1. BeSnPAs (space group I212121, orthorhombic): PET-OMat-S (machine-learned potential) minimum optical phonon frequency ω_min at the Γ point (imaginary modes negative) 89.81 cm^-1, mean phonon thermal conductivity κ_ph at a temperature of 300 K 21.55 W m-1 K-1, lattice thermal conductivity (κ_xx + κ_yy + κ_zz)/3 at 300 K with one isotope per element 22.88 W m-1 K-1
2. TlRaVS4 (space group P21/m, monoclinic): r²SCAN+rVV10 electron occupation of the 6s subshell per thallium atom 1.9, occupied Tl 6s band centre relative to the VBM -3.66 eV, electron occupation of the 6p subshell per thallium atom 0.9, electron occupation of the 3d subshell per vanadium atom 3.7, occupied V 3d band centre relative to the VBM -2.20 eV, electron occupation of the 3p subshell per sulfur atom 4.7
3. Ag2Au3F6 (space group R-3c, rhombohedral): r2SCAN Re ε_r at 633 nm wavelength 4.3, imaginary dielectric function ε_2(633 nm) 0.82
4. Cu2TeF6 (space group R-3, rhombohedral): r²SCAN+D3(BJ) atomic volume 12.0 Å³ per atom
5. AgAu5Al2 (space group Immm, orthorhombic): r2SCAN reflectance at a wavelength of 450 nm 63 %, reflectance at a wavelength of 550 nm 70 %, reflectance at a wavelength of 633 nm 75 %, reflectance at a wavelength of 650 nm 76 %
6. CuAu-ordered copper thiogallate (space group P-4m2, tetragonal): mBEEF atomic volume 18.6 Å³ per atom; vs expt.: CuGaS2 (I-42d): volume 18.72 Å³/atom (diffraction)
7. PtGaCrO6 (space group P42nm): r2SCAN formation energy -1.50 eV per atom
8. layered lithium niobite: r2SCAN crystallographic density D_x 5.75 g/cc, energy relative to competing phases -117 meV atom⁻¹, crystal binding energy relative to isolated atoms 6.02 eV per atom
9. Sr2Zn3Al4Si (space group P-4m2, tetragonal): r2SCAN principal component of the electric field gradient at the strontium site -2.21 ×10²¹ V/m², η_Q(Sr) 0.94, size of the Sr NMR quadrupolar coupling C_Q 16.3 MHz, highest NQR transition frequency for Sr 2.51 MHz, principal component of the electric field gradient at the silicon site -2.82 ×10²¹ V/m², η_Q(Si) 0.00
10. Si2Ge3C (space group Imm2): HSE06 (remark: doubtful) theoretical minimum direct energy gap 0.643 eV
11. zinc monoxide (space group F-43m, cubic), v_O center: r²SCAN with HSE06 band edges (remark: further charges may be stable) trap level E_t − E_v (2+/0) 1.48 eV, trap depth E_c − E_t (2+/0) 0.93 eV
12. NaCl-type lanthanum monophosphide, v_P center: r²SCAN+rVV10 with HSE06 band edges (remark: further charges may be stable; Its formation energy is below zero at every Fermi level, so either the crystal takes up this defect in bulk, or a competing phase that would limit it isn't listed) unpaired electron count at charge +3 0.00, unpaired electron count at charge +2 1
13. In3Ga2P5 (space group I-4m2, tetragonal): MACE-MPA-0 (machine-learned potential) elastic stiffness constant C44 44.23 GPa, polycrystalline Poisson's ratio ν (Hill average) 0.296, calculated Vickers hardness (empirical relation) 5.197 GPa, polycrystalline longitudinal sound velocity 5.218 km s⁻¹, transverse elastic wave velocity in the polycrystal 2.810 km s⁻¹, Debye temperature from elastic wave velocities 322.3 K
14. benitoite-type KMgP3O9, v_O center, site 12l at 0.07 0.41 0.12: r²SCAN with HSE06 band edges (remark: further charges may be stable) emission linewidth at 300 K for electron capture by the +1 charge state 1.00 eV
15. LaPrCr2O8 (space group I-4m2, tetragonal): r²SCAN+U Cr–O nearest-neighbor distance 1.70 Å, La–O nearest-neighbor distance 2.46 Å, Pr–O nearest-neighbor distance 2.46 Å
16. Y2Rh2Sn3 (space group C2/m, monoclinic): HSE06 theoretical energy gap 0.00 eV